Computed values

When rhombohedral EuNbN2 (#166) is calculated with DFT-PBE, the density is 8.82 g/cm³, the energy above competing phases is -18 meV/atom, the cohesive energy is 6.04 eV/atom and the states at Fermi level is 0.59 per eV per atom.
We ran r2SCAN, of the electrons alone, at long wavelengths on monoclinic NaSbP2Se6 (#4) and found that its birefringence is 0.190 and its refractive index is 2.780.
In the lab, unstrained Li (Im-3m) shows a volume of 21.61 Å³/atom (293 K, diffraction). When cubic Li (#229) (biaxial ε_∥ = +1.6%, (001) plane) is calculated with DFT-PBEsol, the volume is 20 Å³/atom.
We ran r2SCAN+rVV10 on tetragonal CsAuCl3 (#114) and found that its net magnetic moment is 0.0 μB/atom.
We ran DFT-PBE on orthorhombic SrYbSc2O5 (#63) and found that its density is 5.98 g/cm³, its energy above competing phases is 31 meV/atom, its cohesive energy is 6.21 eV/atom and its states at Fermi level is 0.38 per eV per atom.
We ran PBEsol, from the optical spectrum on cubic Ir2GaGe (#225) (wavelength: 800, thickness: 10) and found that its plasma energy of the free electrons is 6.04 eV.
Experimentally, Ni2TiSn (Fm-3m) has a formation enthalpy of -187 kJ/mol (298 K, direct reaction calorimetry). When cubic Ni2TiSn (#225) is calculated with DFT-r2SCAN, the formation energy is -0.4 eV/atom.
We ran RPBE on the (001) surface of MgNiSi (P4/nmm) and found that its adsorption energy of H by RPBE is -0.22 eV, its adsorption energy of CH3 by RPBE is 0.74 eV and its adsorption energy of H less that of CH3 by RPBE is -0.96 eV.
When arsenic-doped ZnTe with a dopant concentration of 10^16.15 cm⁻³, grown at 800 °C and anion share 0.5 is calculated with r2SCAN, the log10 of the holes per cm³ is 17.99 and the supersaturation is -1.21 eV.
We ran DFT-r2SCAN on orthorhombic ordered In0.5Al0.5N (#26) and found that its net magnetic moment is 0.0 μB/atom.
In experiments on TaON (P21/c), the band gap is 2.5 eV (approximate value). When TaON (I41md) is calculated with DFT-HSE06, the theoretical band gap is 2.6 eV.
When BeZnSeTe (R3m) is calculated with HSE06@PBE, the theoretical band gap is 2.3 eV.